First-principles data

r2SCAN predicts that LiTl(NO3)2 in C2/c has a valence-band separation E_v1 − E_v2 of 0.05 eV. HSE06 gives ScInBiO2 in I4mm (-1.2% biaxial strain in the (001) plane) a mean atomic volume of 18.0 Å3/atom. HSE06 predicts that HfZrGe2O8 in Cm (at 15 GPa) has a calculated min. direct gap of 6.083 eV. r2SCAN+rVV10 gives Rb2(OH)I in P21/m a number of electrons in occupied 4p states per Rb atom of 6.0, a DOS-weighted average of E − E_VBM over occupied Rb 4p states of -9.45 eV, a number of electrons in occupied 2p states per O atom of 5.3, a DOS-weighted average of E − E_VBM over occupied O 2p states of -1.13 eV, a number of electrons in occupied 1s states per H atom of 0.3 and a DOS-weighted average of E − E_VBM over occupied H 1s states of -3.94 eV. r2SCAN+rVV10 predicts that hexagonal Mg(0001) deposited on orthorhombic PtGe(011) has an interfacial work of separation of 1.74 J m⁻², a minimum atom–atom distance between film and substrate of 2.56 Å and a contact potential difference Φ(Mg) − Φ(PtGe) of -1.03 eV. r2SCAN gives Th2Ta6O19 in P63/mcm a mean atomic volume of 13.1 Å3/atom. r2SCAN gives La12Ni6Au in Im-3 a CIELAB lightness of 81, a CIELAB red-green coordinate a* of 1, a b* coordinate in CIELAB colour space of 5 and a chroma (C*_ab) of 5. HSE06+SOC gives valence-band holes in tetragonal cesium azide a thermopower at room temperature for a doping level of 1e+18 cm⁻³ of 789 μV/K, a thermopower at room temperature for a doping level of 1e+19 cm⁻³ of 591 μV/K, a thermopower at room temperature for a doping level of 1e+20 cm⁻³ of 395 μV/K and a thermopower at room temperature for a doping level of 1e+21 cm⁻³ of 209 μV/K. Experiment gives Mn3Ge (hexagonal kagome, antiferromagnetic, P63/mmc) a bulk modulus of 65.9 GPa (single crystal, 300 K, resonant ultrasound spectroscopy). r2SCAN gives L12 Mn3Ge in Pm-3m a bulk modulus B_0 of 84 GPa. r2SCAN+rVV10 with HSE06 band edges gives Os(0001) on Si3N4(0001) (β-silicon nitride structure) an electron Schottky barrier of 3.79 eV. r2SCAN+rVV10 predicts that CsRb2TcBr8 in P2/m has a mean atomic volume of 33.4 Å3/atom. r2SCAN gives a (100) film of Y5P4S (about 9 Å thick ({310} on the underlying cubic axes), with Sc for the outermost Y) a near-Fermi-level density of states (DOS, window half-width ≈ 0.2 eV) of 0.251 states/eV per atom. r2SCAN predicts that full-Heusler LiRhGa2 has a ΔE_f of -0.58 eV/atom. GFN1-xTB (tight binding) predicts that tetradymite-type Bi2Te2Se in R-3m has a lowest optical phonon frequency at Γ (imaginary shown as negative) of 41.80 cm-1. PBEsol+DMFT gives MoPtSi in Cmmm a largest long-lived d-shell local moment in the paramagnetic state of 0.143 μB, a largest instantaneous d-shell moment m_inst of 1.752 μB and a m*/m_band of 1.084. PBEsol predicts that Nb2Au in I4/mcm has a lowest optical phonon frequency at Γ (imaginary shown as negative) of 29.11 cm-1. r2SCAN gives Sc2O2Se in P-3m1 a G-modulus of 77 GPa and an elastic modulus (E) of 194 GPa. r2SCAN gives SrInClBr2 in P21/m (-1.2% biaxial strain in the (001) plane) an a-axis length of 7.629 Å, a lattice parameter b of 4.657 Å, a c lattice constant of 9.610 Å, a mass per unit volume of 3.870 g/cm³, a mean nearest-neighbour distance of 3.043 Å and a shortest Sr–neighbor distance in the first coordination shell of 2.937 Å. r2SCAN gives Y2Au2Sn in P4/mbm a calculated band gap including spin-orbit coupling of 0.00 eV. Boltzmann equation in r2SCAN gives Cd3Zr2O7 in Cmc21 a wave-like tunneling fraction of the lattice thermal conductivity at room temperature from the Boltzmann transport equation with r2SCAN of 27.54 %, a lattice thermal conductivity anisotropy κ_max/κ_min at room temperature (r2SCAN) of 1.24, a r2SCAN phonon thermal conductivity κ_ph in the direction of poorest heat conduction at room temperature of 1.85 W m⁻¹ K⁻¹, a mode-averaged phonon linewidth normalized by frequency at room temperature with the r2SCAN meta-GGA of 3.8 % and a mean κ_lat at room temperature obtained by solving the phonon Boltzmann equation with r2SCAN force constants of 2.12 W m⁻¹ K⁻¹. r2SCAN+rVV10 predicts that magnesium selenide in P63/m has an elastic constant C11 of 49.0 GPa, an elastic constant C12 of 27.4 GPa, an elastic constant C13 of 31.3 GPa, an elastic constant C33 of 63.2 GPa and an elastic constant C44 of 8.9 GPa. r2SCAN+U predicts that CsFeSbF6 in P1 has a J_s of 0.27 T. r2SCAN gives La2Pd4Ga3Sb in P-4m2 a La 5d partial density of states at the Fermi level per eV per La atom of 0.89, a La 4f partial density of states at the Fermi level per eV per La atom of 0.085, a Pd 4d partial density of states at the Fermi level per eV per Pd atom of 0.25, a Ga 4s partial density of states at the Fermi level per eV per Ga atom of 0.071, a Ga 4p partial density of states at the Fermi level per eV per Ga atom of 0.68 and a Sb 5s partial density of states at the Fermi level per eV per Sb atom of 0.048. HSE06 predicts that SrCd2H6 in C2/m has a mass per unit volume of 3.331 g/cm³, a mean nearest-neighbour distance of 1.927 Å, an a-axis length of 12.49 Å, a lattice parameter b of 4.373 Å, a c lattice constant of 8.454 Å and an interaxial angle β in the conventional cell of 136.6 degrees. r2SCAN gives ScMn11B in P1 an average net Bader charge per Sc atom of 1.56 e, an average net Bader charge per Mn atom of -0.04 e and an average net Bader charge per B atom of -1.16 e. PBEsol predicts that the (131) Hf2TiPt3Zn3 surface in Cmcm has an E_surf of 1.90 J m⁻². r2SCAN predicts that Hf3C2N in Immm has an unscreened plasma frequency of 5.77 eV, a r.m.s. Fermi speed of 9.43 ×10⁵ m/s, a ρ·λ of 14.1 ×10⁻¹⁶ Ω m², a lowest plasma frequency ω_p of 5.57 eV, a maximum plasma energy ħω_p of 6.11 eV and a ρλ product along the best axis of 13.0 ×10⁻¹⁶ Ω m². r2SCAN gives LaPd4CuSn2 in R-3m an ε_2^inter(3 eV) of 8.6 and an ε_2^inter(5 eV) of 6.3. r2SCAN predicts that AcH(CN2) in P21/m has an n-type DOS effective mass of 1.7 m0, an effective conduction band density of states (300 K) of 5.4e+19 cm^-3, a CB1–CB2 separation of 0.40 eV, a hole effective mass m_h* of 1.8 m0, a m*_DOS,h of 4.4 m0 and a N_V (300 K) of 2.3e+20 cm^-3. an estimate of Ce³⁺'s light (PBEsol ΔSCF and a learned potential's force constants, scaled to measurement) predicts that Sr2CaAlO4F in Ima2 has an est. Ce(III) 5d-to-4f transition energy in emission of 2.98 eV. HSE06 gives a defect pair of a Li-for-Mg substitution and an Al-for-Mg substitution (Li_Mg–Al_Mg) in magnesium oxide in Fm-3m an E_bind for (Al_Mg–Li_Mg)⁺ from Al_Mg⁺ + Li_Mg⁰ (isolated defects minus complex) of 0.12 eV and an E_bind for (Al_Mg–Li_Mg)⁰ from Al_Mg⁺ + Li_Mg⁻ (isolated defects minus complex) of 0.43 eV. r2SCAN+U predicts that RaSr2Mn2Si4O14 in C2 has a number of electrons in occupied 3d states per Mn atom of 4.9, a DOS-weighted average of E − E_VBM over occupied Mn 3d states of -3.20 eV, a number of electrons in occupied 3p states per Si atom of 0.9, a DOS-weighted average of E − E_VBM over occupied Si 3p states of -5.39 eV, a number of electrons in occupied 2p states per O atom of 5.2 and a DOS-weighted average of E − E_VBM over occupied O 2p states of -3.48 eV.